First-principles data

According to r2SCAN, Zn₅Ni₆Y₃ (Immm) has a heat of formation of -0.38 eV per atom.
At the PBEsol level, stannite copper zinc tin selenide shows a heat of formation of -0.37 eV per atom. In the lab, Cu2ZnSnSe4 (I-4) shows a formation enthalpy of -391.91 kJ/mol (298 K, calorimetry from elements).
At the r2SCAN+rVV10 level, W3MoS8 (P-6m2) shows a heat of formation of -0.94 eV per atom.
According to RPA, C15 Co₂Sc (on the r2SCAN structure) (remark: from ferromagnetic hcp Co) has a heat of formation of -0.29 eV per atom. When it is measured, the formation enthalpy is -97.5 kJ/mol (by direct synthesis calorimetry).
At the PBE level, C15 ScIr2 (Fd-3m) shows a heat of formation of -0.75 eV per atom. Experimentally, it has a formation enthalpy of -199 kJ/mol (by direct synthesis calorimetry).
At the r2SCAN+rVV10 level, cesium hydrogen sulfide (I4/m) shows a heat of formation of -0.97 eV per atom. Experimentally, CsSH (Pm-3m) has a formation enthalpy of -0.9093 eV/atom.
According to r2SCAN, NiCa₃ (Pnma) has a heat of formation of -0.06 eV per atom.
At the PBEsol level, VW₂B₄ (Immm) shows a heat of formation of -0.57 eV per atom.
According to r2SCAN+rVV10, PdS2 (P21/c) has a heat of formation of -0.34 eV per atom. In the lab, PdS2 (Pbca) shows a formation enthalpy of -19.4 kcal/mol (298 K).
At the vdW-DF2 level, WTaGe (P4/nmm) (remark: doubtful: it includes the strain energy of another functional's geometry) shows a heat of formation of 0.28 eV per atom.
At the r2SCAN+rVV10 level, InAuTe₂ (P4̄m2) shows a heat of formation of -0.24 eV per atom.
At the WC level, Au₂BaO₂ (I4₁/amd) shows a heat of formation of -1.19 eV per atom.
According to r2SCAN, Ba2Sr2Ag (P4/mmm) has a heat of formation of -0.09 eV per atom.
At the r2SCAN level, a random alloy of V0.25Cr0.75B2 (P6/mmm) shows a heat of formation of -0.45 eV per atom.
According to PBEsol, Ni₅PdPtFe (P4/mmm) has a heat of formation of -0.03 eV per atom.
According to PBEsol, V₂GeO₆ (C2/m) (spins ferromagnetic) has a heat of formation of -2.15 eV per atom.
According to r2SCAN+U, Li2CrVO4 (C2/m) has a heat of formation of -2.44 eV per atom.
At the HSE06 level, Mg₂Ca₂SeS₃ (Amm2) shows a heat of formation of -1.83 eV per atom.
According to r2SCAN+rVV10, SrGe₂Br₆ (C2/m) has a heat of formation of -1.35 eV per atom.
According to r2SCAN, Cr2Os3Ir3 (Pm) has a heat of formation of -0.10 eV per atom.
According to r2SCAN, Mn2Pd3Pt3 (Pmmm) has a heat of formation of -0.44 eV per atom.
At the r2SCAN+U level, VCrCa₂O₇ (Cm) shows a heat of formation of -2.69 eV per atom.
At the vdW-DF-C09 level, Bi₂Sb₂Se₃ (R3̄m) shows a heat of formation of -0.30 eV per atom.
According to r2SCAN, Al₆Au₃Y₂ (P6̄2m) has a heat of formation of -0.66 eV per atom.